Simulation summary

| crystal | space group | method | result | observed |
|---|---|---|---|---|
| Mn2SiO4 | Pnma | PBE0 | local spin moment on Mn 4.26 μB | ordered moment = 2.56 μB (tephroite, single crystal, for Mn, 20 K, M1 site, antiferromagnetic component, in applied magnetic field, polarized neutron diffraction) |
| Bi2MnTe4 | R-3m | PBE0 | local spin moment on Mn 4.60 μB | ordered moment = 4.04 μB (for Mn, 10 K, neutron powder diffraction) |
| spinel MnCr2S4 | Fd-3m | BLYP | local spin moment on Mn 3.94 μB; local spin moment on Cr 2.60 μB | ordered moment = 4.7 μB (for Mn, at 4.2 K, by neutron diffraction), ordered moment = 3 μB (for Cr, at 4.2 K, by neutron diffraction) |